{"compound": "antimony triiodide", "space_group": "C2/m, monoclinic", "method": "r2SCAN+rVV10", "mass per unit volume [g cm⁻³]": 5.03, "cohesive energy of the solid [eV atom⁻¹]": 2.14, "expt.": "SbI3 (R-3): cohesive energy = 1.73 eV per atom (heats of formation); SbI3 (hexagonal, R-3): density = 4.917 g/cm³ (290 K)"}
{"compound": "Na2BiSbS4", "space_group": "Ccc2, orthorhombic", "method": "DFT-r2SCAN", "mass per unit volume [g cm⁻³]": 4.40, "energy above the convex hull of competing phases [meV atom⁻¹]": 7, "cohesive energy of the solid [eV atom⁻¹]": 3.19}
{"compound": "B2 HfRu", "method": "MS2", "V/N [Å3/atom]": 16.6, "expt.": "volume = 16.77 Å³/atom (diffraction)"}
{"compound": "Pr2Ti2O5S2", "space_group": "I4/mmm, tetragonal", "method": "DFT-r2SCAN", "remark": "4f moments left out", "magnetic moment per atom [μ_B/atom]": 0.00}
{"compound": "La2AsP", "space_group": "P4/mmm, tetragonal", "method": "DFT-PBEsol", "V/N [Å3/atom]": 27.6}
{"compound": "MgZn5Te6", "space_group": "R3, rhombohedral", "method": "DFT-PBEsol", "mass per unit volume [g cm⁻³]": 5.356, "mean nearest-neighbor separation [Å]": 2.641, "unit-cell edge length a [Å]": 7.498, "lattice constant c [Å]": 21.34, "average nearest-neighbor distance at the 4-coordinate Te site [Å]": 2.658}
{"compound": "iron(II) fluoride", "space_group": "C2/m, monoclinic", "method": "r2SCAN+U", "max. atomic moment [μ_B]": 3.50, "saturation magnetic polarisation J_s [T]": 0.64, "energy of the lowest non-ferromagnetic order relative to the ferromagnetic state [meV per magnetic atom]": -13, "expt.": "FeF2 (P42/mnm): ordered moment = 4 μB (for Fe, 23 K); FeF2 (amorphous): saturation moment per atom = 1.3 μB (film, approximate; saturated at high field, below 21 K, magnetization)"}
{"compound": "TaIrSi", "space_group": "Pnma, orthorhombic", "system": "treated as non-magnetic", "method": "DFT-PBE", "E_form [eV atom⁻¹]": -0.81}
{"compound": "LiPtAl2", "space_group": "Fm-3m, cubic", "system": "using the LiPtGa2 cell parameters", "method": "DFT-PBEsol", "lowest optical-branch frequency at the BZ center (negative for an imaginary mode) [cm-1]": 183.5}
{"compound": "Hf5Zr4C", "space_group": "P6_3/mmc, hexagonal", "method": "DFT-r2SCAN", "mass per unit volume [g cm⁻³]": 10.00, "cohesive energy of the solid [eV atom⁻¹]": 6.38, "electronic density of states at the Fermi level N(E_F) [per eV per atom]": 1.11}
{"compound": "InAuPdSn", "space_group": "P3m1, trigonal", "method": "DFT-PBEsol", "unit-cell edge length a [Å]": 4.195, "lattice constant c [Å]": 5.460, "mass per unit volume [g cm⁻³]": 10.71, "mean nearest-neighbor separation [Å]": 2.732}
{"compound": "Cd3PbF8", "space_group": "Pm-3m", "method": "DFT-PBEsol", "aggregate compressional wave velocity V_P [km s⁻¹]": 4.437, "v_t (polycrystal) [km s⁻¹]": 1.967, "Debye temperature from elastic constants [K]": 274.3}
{"compound": "BaFCl", "space_group": "P4/nmm, tetragonal", "system": "using the BaFBr cell parameters", "method": "DFT-PBE", "calculated energy gap [eV]": 5.48}
{"compound": "La3BN", "space_group": "Cmcm", "method": "DFT-PBEsol", "E_form [eV atom⁻¹]": -0.44}
{"compound": "Pb4SeS3", "space_group": "Pm-3m, cubic", "method": "DFT-PBEsol", "v_t (polycrystal) [km s⁻¹]": 1.997, "Debye temperature from elastic constants [K]": 222.0}
{"compound": "YH2BO4", "space_group": "Fdd2", "method": "DFT-HSE06", "calculated energy gap [eV]": 6.81}
{"compound": "BAlP2", "space_group": "P-4m2, tetragonal", "method": "DFT-PBEsol", "V/N [Å3/atom]": 15.7}
{"compound": "Pr2Lu4O9", "space_group": "C2/m, monoclinic", "method": "DFT-PBE", "mass per unit volume [g cm⁻³]": 8.70, "energy above the convex hull of competing phases [meV atom⁻¹]": 50}
{"compound": "Sn2Ge5Si", "space_group": "R3m, rhombohedral", "system": "neutral silicon vacancy, supercell of 32 atoms", "method": "DFT-PBE", "D(E) averaged from about 0.4 eV below to about 0.4 eV above E_F [states/eV per atom]": 0.238}
{"compound": "GdPtSb", "space_group": "P6_3mc, hexagonal", "method": "DFT-r2SCAN", "magnetic moment per atom [μ_B/atom]": 2.34}
{"compound": "Au2ZnIn", "space_group": "P-6m2, hexagonal", "system": "under 0.5 GPa", "method": "DFT (LDA)", "V/N [Å3/atom]": 19.3}
{"compound": "Cd2SSe", "space_group": "I2_12_12_1, orthorhombic", "system": "(001) in-plane biaxial strain of -2%", "method": "DFT-PBEsol", "directional harmonic mean hole mass ⟨1/m_h*⟩⁻¹ [m0]": 0.199, "elastic strain energy [meV atom⁻¹]": 3.410, "average in-plane normal stress (+ tensile, − compressive) [GPa]": -0.957}
{"compound": "BaSi2B2O8", "space_group": "P321, trigonal", "method": "DFT-r2SCAN", "magnetic moment per atom [μ_B/atom]": 0.00}
{"compound": "WTaC2", "space_group": "P3m1, trigonal", "method": "DFT-PBEsol", "E_form [eV atom⁻¹]": 0.31}